## ordered Hf0.75Zr0.25V2 (space group P3m1, trigonal)
DFT-r2SCAN results
average net Bader charge per Hf atom: 0.93 e
average net Bader charge per Zr atom: 1.02 e
average net Bader charge per V atom: -0.48 e

## Ca3In2Si3O12 (space group Ia-3d, cubic)
DFT-r2SCAN results
mean atomic volume: 11.7 Å3/atom
measured: volume 11.74 Å³/atom (diffraction)

## Sr2ScNbO6 (space group C2/m, monoclinic)
DFT-r2SCAN results
αe: 2.59
polaron binding energy for electrons: 205 meV
electron polaron effective mass: 1.4 m0
average ħω_LO: 76 meV

## Sc2Hf3Ge4 (space group Pnma, orthorhombic)
r2SCAN+rVV10 results
remark: the magnetic order is undecided
site magnetic moment (max.): 0.13 μ_B
magnetic polarization J: 0.06 T
modulus of the electron spin polarization P(EF): 6 %
E(lowest non-FM order) − E(FM): 1 meV per magnetic atom

## cubic yttrium sesquioxide, N incorporated on the O sublattice
DFT-HSE06 results
zero-phonon line (ZPL) for electron capture at q = 0: 3.21 eV
Franck–Condon shift for electron capture at charge 0: 1.09 eV
average phonon energy ⟨ħω⟩ for electron trapping at a defect of charge 0: 52 meV
lower-bound Huang-Rhys factor for capture of an electron by the defect with charge 0: 21.1
classical barrier for nonradiative electron capture in the 0 charge state: 1.03 eV
luminescence peak if a centre of charge 0 captures an electron radiatively: 2.12 eV

## Mg2CdZnO4 (space group I-42m, tetragonal)
TASK results
calculated electronic band gap: 2.85 eV

## Cu6MgO8 (space group Fm-3m, cubic)
DFT-r2SCAN results
absolute value of the nuclear quadrupole coupling constant of magnesium: 1.33 MHz
position of the highest-frequency peak in the magnesium NQR spectrum: 0.391 MHz
principal EFG component Vzz at the O site: -12.1 ×10²¹ V/m²
O quadrupolar asymmetry parameter ηQ: 0.22
absolute value of the nuclear quadrupole coupling constant of oxygen: 7.50 MHz
position of the highest-frequency peak in the oxygen NQR spectrum: 2.23 MHz

## Pt3Zn7 (space group C2/m)
DFT-r2SCAN results
interband contribution to ε2 at 0.5 eV: 101
interband contribution to ε2 at 0.75 eV: 48
interband contribution to ε2 at 1 eV: 27
interband contribution to ε2 at 1.25 eV: 16
interband contribution to ε2 at 1.5 eV: 13
interband contribution to ε2 at 2 eV: 9.2

## Hf2ReZn (space group Fm-3m, cubic), (2 1 0) surface plane
DFT-PBEsol results
surface formation energy: 2.36 J/m2

## Ta3CoAl2C (space group Fd-3m, cubic)
DFT-r2SCAN results
absolute value of the nuclear quadrupole coupling constant of cobalt: 55.9 MHz
position of the highest-frequency peak in the cobalt NQR spectrum: 12.0 MHz
principal EFG component Vzz at the Al site: 0.40 ×10²¹ V/m²
Al quadrupolar asymmetry parameter ηQ: 0.00
absolute value of the nuclear quadrupole coupling constant of aluminum: 1.44 MHz
position of the highest-frequency peak in the aluminum NQR spectrum: 0.431 MHz

## ZnCoF4 (space group P21/c)
r2SCAN+U results
stiffness coefficient c44: 53.8 GPa
stiffness coefficient c55: 37.1 GPa
stiffness coefficient c66: 72.1 GPa
stiffness coefficient c15: 18.3 GPa
stiffness coefficient c25: -5.5 GPa
stiffness coefficient c35: 17.0 GPa

## Pb4Ga4GeS12 (space group P-421c, tetragonal), ε_biax = +1.2% in the (001) plane
PET-OMAD-S (machine-learned potential) results
mean atomic volume: 23.3 Å3/atom
measured: unstrained Pb4Ga4GeS12 (P-421c): volume 23.43 Å³/atom (293 K, diffraction)